Calculated properties

Q: What does MACE-MPA-0 (machine-learned potential) give for an ultrathin sheet of B₂PN (+1.5% biaxial strain in its plane) (remark: doubtful: it relaxed to a cell whose proportions differ from the given one's by over 8%)?
A: The softest optical mode frequency at q = 0 (negative if unstable) is 113.5 cm^-1.

Task: estimate the GGA-PBEsol result for monoclinic AlGa₂P₂As (Cm, monoclinic).
Answer: softest optical mode frequency at q = 0 (negative if unstable) 87.89 cm^-1, mean clamped-ion dielectric constant 10.49, mean κ_lat (T = 300 K) 29.63 W m⁻¹ K⁻¹, average κL at 300 K (isotopically pure) 30.22 W m⁻¹ K⁻¹ and n_avg (long-wavelength limit, mean over directions) 3.239

Task: estimate the GGA-PBEsol result for CaMg2Sb2 (P-3m1) (-1% biaxial strain in the (0001) plane).
Answer: softest optical mode frequency at q = 0 (negative if unstable) 78.73 cm^-1, mean κ_lat (T = 300 K) 5.300 W m⁻¹ K⁻¹, in-plane (⊥ c) lattice thermal conductivity at 300 K 5.224 W m⁻¹ K⁻¹, phonon thermal conductivity along the c-axis at 300 K 5.450 W m⁻¹ K⁻¹ and average κL at 300 K (isotopically pure) 5.358 W m⁻¹ K⁻¹
When unstrained CaMg2Sb2 (P-3m1) is measured, the thermal conductivity is 4.55 W/(m K) (polycrystal, 295 K, laser flash).

Task: estimate the PET-OMat-S+D3(BJ) (machine-learned potential) result for zinc-blende ZnSe (F-43m) (+1% biaxial strain in the (111) plane).
Answer: softest optical mode frequency at q = 0 (negative if unstable) 203.2 cm^-1

Task: estimate the PW91 result for hcp scandium.
Answer: softest optical mode frequency at q = 0 (negative if unstable) 132.5 cm^-1

Q: What does GGA-PBEsol give for Ruddlesden-Popper Sr2TiO4 (I4/mmm) (-2% biaxial strain in the (001) plane)?
A: The softest optical mode frequency at q = 0 (negative if unstable) is 123.6 cm^-1, the mean κ_lat (T = 300 K) is 6.230 W m⁻¹ K⁻¹, the in-plane (⊥ c) lattice thermal conductivity at 300 K is 7.084 W m⁻¹ K⁻¹, the phonon thermal conductivity along the c-axis at 300 K is 4.522 W m⁻¹ K⁻¹ and the average κL at 300 K (isotopically pure) is 6.253 W m⁻¹ K⁻¹.
In the lab, Sr2TiO4 (I4/mmm) shows a thermal conductivity of 2.9 W/(m K) (film, 200 nm, along c, 295 K, time-domain thermoreflectance).

Task: estimate the GGA-PBEsol result for B1 hafnium nitride (+1.6% uniaxial strain along [110]).
Answer: softest optical mode frequency at q = 0 (negative if unstable) 489.1 cm^-1, λep 0.730 and electronic mean free path ℓ at 300 K 5.884 nm

Task: estimate the GGA-PBEsol result for tetragonal AlCuAgNb (P4mm, tetragonal).
Answer: softest optical mode frequency at q = 0 (negative if unstable) 123.6 cm^-1, phonon-limited basal-plane resistivity at 300 K 9.053 uOhm cm, c-axis electron-phonon resistivity at 300 K 14.52 uOhm cm and electronic mean free path ℓ at 300 K 14.54 nm

Task: estimate the r2SCAN+D3(BJ) result for monoclinic Zr₂As₃PS₁₂ (Pm, monoclinic) (+1.5% shear strain between [001] and [010]).
Answer: softest optical mode frequency at q = 0 (negative if unstable) 51.14 cm^-1, mean clamped-ion dielectric constant 6.275 and n_avg (long-wavelength limit, mean over directions) 2.505

Task: estimate the GGA-PBEsol result for trigonal GaBPSb (P3m1, trigonal) (+2% biaxial strain in the (0001) plane).
Answer: softest optical mode frequency at q = 0 (negative if unstable) 71.83 cm^-1, mean κ_lat (T = 300 K) 57.88 W m⁻¹ K⁻¹, in-plane (⊥ c) lattice thermal conductivity at 300 K 62.74 W m⁻¹ K⁻¹, phonon thermal conductivity along the c-axis at 300 K 48.15 W m⁻¹ K⁻¹ and average κL at 300 K (isotopically pure) 60.78 W m⁻¹ K⁻¹

Task: estimate the GGA-PBEsol result for trigonal SnAgAuIn (P3m1, trigonal).
Answer: softest optical mode frequency at q = 0 (negative if unstable) 76.40 cm^-1, phonon-limited basal-plane resistivity at 300 K 9.473 uOhm cm, c-axis electron-phonon resistivity at 300 K 15.54 uOhm cm, λep 0.452 and electronic mean free path ℓ at 300 K 10.96 nm

Task: estimate the GFN1-xTB (tight binding) result for InAl2P2As (I-4m2).
Answer: softest optical mode frequency at q = 0 (negative if unstable) 58.82 cm^-1